DFT results

## TmAgTe2 [P-421m]
DFT-r2SCAN results
magnetic moment: 0.47 μB/atom

## Rb2ZnGeSe4 [I-42m, tetragonal], at 600 kelvin
r2SCAN+rVV10 results
lattice thermal conductivity: 0.95 W/(m K)
isotopically pure lattice thermal conductivity: 0.96 W/(m K)
lattice thermal conductivity in 100 nm grains: 0.85 W/(m K)
lattice thermal diffusivity: 0.64 mm²/s
isochoric heat capacity: 1.49 MJ/(m³ K)
heat capacity weighted anharmonic linewidth percent of frequency: 5.3

## bridgmanite (MgSiO3) [Pnma], Si on Mg's site
r2SCAN with HSE06 band edges results
remark: further charges may be stable
emission width at 300 K (hole capture at charge +1): 0.91 eV

## Na4MgSi2Se6 [C2], neutral Se-on-Na antisite (site 1 of 4), 26-atom cell, from the pure elements
TM results
remark: doubtful: it includes the strain energy of another functional's geometry
formation energy: 3.59 eV

## LuYO2(O2) [Cm, monoclinic]
DFT-r2SCAN results
switching barrier upper bound: 220 meV/atom
polar well depth upper bound: 181 meV/atom
non-polar reference's energy above the crystal: 181 meV/atom

## ZrCoZnIn [F-43m, cubic]
DFT-r2SCAN results
wavelength (dip in reflectance): 570 nm
reflectance (dip in reflectance): 47 %

## Pt3Al [R-3m, rhombohedral]
mBEEF results
density of states within about 0.4 eV of the Fermi level: 0.509 states/eV per atom

## SrSi6(110) surface [Cmcm, orthorhombic], terminated by 2 Si, with 2 Si and Sr beneath
DFT-r2SCAN results
tensile surface stress averaged over directions: -0.3 N/m

## AlNi2In [P63/mmc, hexagonal]
HSE12 results
density of states within about 0.2 eV of the Fermi level: 0.282 states/eV per atom

## Fe5Sn [C2/m, monoclinic]
DFT-r2SCAN results
shear modulus: 75.6 GPa
Young's modulus: 195 GPa
Poisson ratio: 0.29
density: 8.40 g/cm³
hydrostatic bulk modulus: 153 GPa
universal anisotropy index: 1.6

## CaTiNiAs2 [I-4m2, tetragonal]
DFT-PBEsol results
density of states within about 0.2 eV of the Fermi level: 0.249 states/eV per atom
shear modulus (Hill average): 25.28 GPa
Young's modulus (Hill average): 68.12 GPa
elastic constant C11: 131.4 GPa
elastic constant C12: 64.24 GPa
elastic constant C13: 54.58 GPa

## IrMn [P4/mmm, tetragonal], biaxially strained by +0.5% in the (001) plane
PET-OMat-S (machine-learned potential) results
volume: 13.4 Å³/atom
experimental value: unstrained IrMn (P4/mmm): volume = 13.53 Å³/atom (diffraction)